DFT results

Formula	Symmetry	Theory	Result	measured
C20H12CuN2O4	C2/c	r2SCAN+rVV10	magnetic polarization J 0.027 T	-
Cr2P5O15	P2/c	r2SCAN+U	magnetic polarization J 0.30 T	-
Bi3CuO6	Cmc21, orthorhombic	DFT (r2SCAN)	magnetic polarization J 0.016 T; DOS spin polarization at EF 19 %	-
Ag2Cr2USe6	C2/m, monoclinic	DFT (r2SCAN)	magnetic polarization J 0.37 T; DOS spin polarization at EF 100 %	-
GdBiI6	C2, monoclinic	r2SCAN+rVV10	magnetic polarization J 0.24 T	-
Rh4PdB2	Ima2, orthorhombic	DFT (r2SCAN)	magnetic polarization J 0.067 T; DOS spin polarization at EF -9 %	-
CuIn2SeS3	P1, triclinic	DFT (r2SCAN)	magnetic polarization J 0.062 T; DOS spin polarization at EF -56 %	-
Cs3UBr6	P21/c, monoclinic	r2SCAN+U	magnetic polarization J 0.076 T	-
CuMn2O5	Cc, monoclinic	r2SCAN+U	magnetic polarization J 0.76 T; DOS spin polarization at EF 100 %	-
Hf4C2S	R-3m	DFT (r2SCAN)	magnetic polarization J 0.035 T; DOS spin polarization at EF 51 %	-
Zr3Au5	P4/mmm, tetragonal	DFT (r2SCAN)	magnetic polarization J 0.026 T; DOS spin polarization at EF 4 %	-
AcRhPO	P4/nmm, tetragonal	DFT (r2SCAN)	magnetic polarization J 0.065 T; DOS spin polarization at EF 21 %	-
SrCo3P2	C2/m, monoclinic	DFT (r2SCAN)	magnetic polarization J 0.31 T; DOS spin polarization at EF 41 %	-
BaCu3Rh4O12	Im-3, cubic	DFT (r2SCAN)	magnetic polarization J 0.056 T; DOS spin polarization at EF -74 %	-
Al6Am4PoO12	I-43m, cubic	DFT (r2SCAN)	magnetic polarization J 0.79 T	-
Eu3MnAlS7	P63	DFT (r2SCAN)	magnetic polarization J 0.99 T; DOS spin polarization at EF 100 %	-
LiVHP3O10	P2/c, monoclinic	r2SCAN+U	magnetic polarization J 0.11 T	-
Ta2VFe5B2	P4/mbm	DFT (r2SCAN)	magnetic polarization J 0.036 T; DOS spin polarization at EF 4 %	-
AgCrSe2	P-3m1, trigonal	DFT (r2SCAN)	magnetic polarization J 0.44 T	AgCrSe2 (hexagonal delafossite-type, polar R3m): saturation moment per atom = 0.7 μB (single crystal, in a saturating field, pulsed-field magnetization)
K3Sr2NpO6	C2/m, monoclinic	DFT (r2SCAN)	magnetic polarization J 0.11 T	-
Ni3Zn	C2/m, monoclinic	DFT (r2SCAN)	magnetic polarization J 0.36 T; DOS spin polarization at EF -55 %	-
CoPd2Pt	P4mm, tetragonal	DFT (r2SCAN)	magnetic polarization J 0.63 T; DOS spin polarization at EF -60 %	-
Zr3Co8Ir	R3m, rhombohedral	DFT (r2SCAN)	magnetic polarization J 0.78 T; DOS spin polarization at EF -37 %	-
Ag3SnBr2F6	C2/m	DFT (r2SCAN)	magnetic polarization J 0.045 T; DOS spin polarization at EF -50 %	-